First-principles data

BaB5O7F3 (Cmc21, no. 36)
functional: DFT (r2SCAN)
highest longitudinal-optic (LO) polar mode frequency: 1477 cm-1

lanthanum gallium oxide (LaGaO3) (I4/mcm, no. 140)
functional: DFT (r2SCAN)
energy above the hull (EAH): 6 meV/atom
E_coh: 6.02 eV atom⁻¹
calculated density: 7.26 g/cm^3
measured: LaGaO3 (perovskite, Pnma): density = 7.208 g/cm³ (from unit-cell volume)

amorphous SiO2/largely crystalline HfO2 with an oxide layer of 50% Be and 50% Mg
functional: r2SCAN with HSE06's opening
remark: a learned potential made the glass
calculated slab Eg: 5.011 eV

Cmcm HfGe2(021) on P-4m2 AlGaAs2(112) [zincblende (110)]
functional: r2SCAN+rVV10
remark: this method failed a lab check: work of separation
ideal work of separation: 0.85 J/m2

In2S5 (Cc, no. 9)
functional: r2SCAN+rVV10 shifted to the HSE06 gap
refractive index n at 589 nm for polarisation normal to (100): 2.67
refractive index along the c axis at 589 nm: 2.95
refractive index nb at 589 nm: 2.96

ScZr2N3 (P-3m1, no. 164)
functional: DFT (PBEsol)
lowest ω_opt(Γ) (< 0 if imaginary): 150.6 cm-1

TiSe (Pnma), -1.2% biaxial strain in the (001) plane
functional: GAM
volume: 17.5 Å3/atom
measured: unstrained TiSe (Pnma): volume = 17.56 Å³/atom (diffraction)

K3PdF6 (P21/c, no. 14)
functional: DFT (r2SCAN)
spontaneous magnetization: 0.068 T